According to r2SCAN+rVV10, In₂₃RuAs₇Te₂₄Se [Cm] has a formation energy per atom of -0.36 eV per atom.
At the r2SCAN+rVV10 level, C₁₃H₁₅F₅OZn [P-1] shows a formation energy per atom of -0.43 eV per atom.
According to r2SCAN+D4, Bi₂Se₃ [C2/m] (no spin) has a formation energy per atom of -0.35 eV per atom. Measurements on Bi2Se3 (R-3m) find a formation enthalpy of -33.45 kcal/mol (298 K, thermochemical measurement).
According to DFT-r2SCAN, ordered MgSn₀.₅Ge₀.₅O₃ [C2/m] has a formation energy per atom of -2.17 eV per atom.
At the DFT-r2SCAN level, Ba₂ScHfO₆ [Fm-3m] shows a formation energy per atom of -3.35 eV per atom.
According to DFT-r2SCAN, BaLa₂TiO₆ [Pc] has a formation energy per atom of -3.46 eV per atom.
At the DFT-r2SCAN level, Cr₅MnRh₆ [Cmmm] shows a formation energy per atom of -0.20 eV per atom.
At the DFT-r2SCAN level, Ba₃Sc₂O₆ [I4/mmm] shows a formation energy per atom of -3.33 eV per atom.
At the PET-MAD-S 1.6 (machine-learned potential) level, FrPtH₂ [Cmcm] shows a formation energy per atom of -0.39 eV per atom.
According to DFT-r2SCAN, a random alloy of Y0.75La0.25B6 [Pm-3m] has a formation energy per atom of -0.50 eV per atom.
According to MACE-MPA-0 (machine-learned potential), AsSb [P6₃mc] (remark: doubtful: it includes the strain energy of another functional's geometry) has a formation energy per atom of 0.16 eV per atom.
At the LAK level, HfZr₄Ag [P4/mmm] (remark: doubtful: it includes the strain energy of another functional's geometry) shows a formation energy per atom of 0.07 eV per atom.
According to r2SCAN+rVV10, B2 LaMg [Pm-3m] has a formation energy per atom of -0.12 eV per atom. Experiment gives it a formation enthalpy of -24.3 kJ/mol, or -0.126 eV/atom (298 K).
According to vdW-DF3-opt2, SrMg₆In₂ [P4/mmm] has a formation energy per atom of -0.16 eV per atom.
According to DFT-PBEsol, LiSe8 [Cm] has a formation energy per atom of -0.04 eV per atom.
According to r2SCAN+rVV10, Hg₂ZnS₃ [Cmc2₁] has a formation energy per atom of -0.45 eV per atom.
According to r2SCAN+rVV10, NaNO2 [Imm2] has a formation energy per atom of -0.98 eV per atom. In the lab, it shows a formation enthalpy of -358.7 kJ/mol (298 K).
According to DFT-r2SCAN, LaIn2 [Fd-3m] has a formation energy per atom of -0.63 eV per atom.
According to PET-MAD-S 1.6+D3(BJ) (machine-learned potential), CuC2NH2Br [P-1] has a formation energy per atom of -0.15 eV per atom.
At the DFT-PBEsol level, BaOsO₃ [P6₃/mmc] shows a formation energy per atom of -1.83 eV per atom.
According to DFT-r2SCAN, delta′-Ti₂N has a formation energy per atom of -1.44 eV per atom. When Ti2N (P42/mnm) is measured, the formation enthalpy is -397.4 kJ/mol (handbook value quoted as experimental).
According to DFT-r2SCAN, Cu2AgZn3 [P4/mmm] has a formation energy per atom of -0.08 eV per atom.
According to DFT-HSE06, InAl2GaBAs5 [Cm] has a formation energy per atom of -0.32 eV per atom.
At the r2SCAN+U level, Li₄NiFeO₆ [C2] shows a formation energy per atom of -1.72 eV per atom.
According to DFT (LDA), ordered W₀.₅Mo₀.₅AsBr [P3m1] has a formation energy per atom of -0.28 eV per atom.
At the DFT-r2SCAN level, LiPuZrS₄ [Imma] shows a formation energy per atom of -1.88 eV per atom.
At the DFT-HSE06 level, Mg₂ScZrAu₂In₂ [P-4m2] (remark: doubtful: it includes the strain energy of another functional's geometry) shows a formation energy per atom of -0.47 eV per atom.
According to r2SCAN+D3(BJ)-ATM, K2Li2ZrSe4 [C2/m] has a formation energy per atom of -1.56 eV per atom.
According to DFT-r2SCAN, AgAl₂F₇ [Imma] has a formation energy per atom of -3.31 eV per atom.
At the mBEEF level, Pd₃Cu₂In [P-6m2] (remark: doubtful: it includes the strain energy of another functional's geometry) shows a formation energy per atom of 0.08 eV per atom.
According to DFT-r2SCAN, Sc₄SnC₂Sb [P-6m2] has a formation energy per atom of -0.83 eV per atom.
According to PET-OMAD-S (machine-learned potential), KAg₂SbSe₄ [I-42m] has a formation energy per atom of -0.31 eV per atom.